Simulation summary

Calculations on CaZn2P2 [No. 164] with HSE06@PBE yield a computed direct band gap of 1.905 eV.
With PBE0@PBE, we obtain for MgZn2S3 [I-4m2] (on the lattice of CdZn2S3) a computed direct band gap of 4.228 eV.
Calculations on In4AlP3As2 [Cm] with DFT-LDA yield a computed direct band gap of 0.468 eV.
With HSE06 hybrid DFT, we obtain for cubic ZnTe (-1.2% biaxial strain in the (001) plane) a computed direct band gap of 2.275 eV. Experiment gives unstrained ZnTe (cubic, F-43m) a band gap of 2.26 eV (300 K).
With GW (G0W0@PBE), we obtain for zinc-blende ZnS [No. 216] (+1.5% uniaxial strain along [111], other dimensions held) a computed direct band gap of 3.280 eV. When unstrained ZnS (sphalerite, F-43m) is measured, the band gap is 3.6 eV (at Γ).
Calculations on MgZn2O3 [No. 119] (+4.5% uniaxial strain along [001]) with GGA-PBE yield a computed direct band gap of 1.427 eV. Experimentally, MgZn2O3 (alloy, P63mc) has a band gap of 3.99 eV (film, optical transmission).
Calculations on InGa5Al2N8 [No. 119] (+0.5% biaxial strain in the (001) plane) with GGA-PBEsol yield a computed direct band gap of 1.669 eV.
With HSE06 hybrid DFT, we obtain for Cs2PbCl6 [No. 225] a computed direct band gap of 2.544 eV.
Calculations on famatinite-type In0.25Ga0.75N with HSE06@PBE yield a computed direct band gap of 2.106 eV. Experiment gives In0.25Ga0.75N (alloy, wurtzite, P63mc) a band gap of 2.71 eV (film, spectroscopic ellipsometry).
With r2SCAN meta-GGA, we obtain for ordered Sn0.25Ge0.75Te [No. 8] (-0.5% biaxial strain in the (001) plane) a computed direct band gap of 0.635 eV.
With r2SCANh, we obtain for zinc-blende GaAs [F-43m] (-4.5% biaxial strain in the (111) plane, other dimensions held) a computed direct band gap of 1.954 eV. When unstrained GaAs (cubic, F-43m) is measured, the band gap is 1.42 eV (direct).
With DFT-LDA, we obtain for InAlS3 [R32] a computed direct band gap of 1.670 eV.